Calculated properties

Compound & Space group & Theory & Bulk modulus K [GPa] & observed \\
\hline
CoLuC$_{2}$ & Amm2, no. 38 & r2SCAN & 189 & - \\
SrCa2Pd2 & P4/mbm & PBEsol & 42 & - \\
NbIr2B2 & Imm2 & r2SCAN & 299 & - \\
rhombohedral bismuth(III) telluride & R$\bar{3}$m, no. 166 & MS2 & 15 & bulk modulus 32.5 GPa (alpha, rhombohedral tetradymite) \\
(C$_{4}$H$_{6}$O$_{2}$N$_{2}$)(C$_{2}$H$_{2}$O$_{4}$)·2H$_{2}$O & P$\bar{1}$, no. 2 & r²SCAN+rVV10 & 21 & - \\
Ni$_{2}$Pt$_{3}$Co$_{2}$ & R3m, no. 160 & EAM (force field) & 201 & - \\
Ga$_{2}$Fe$_{6}$B & P4/mmm, no. 123 & r2SCAN & 149 & - \\
Tl$_{2}$Mg$_{5}$ & Ibam, no. 72 & r2SCAN & 43 & - \\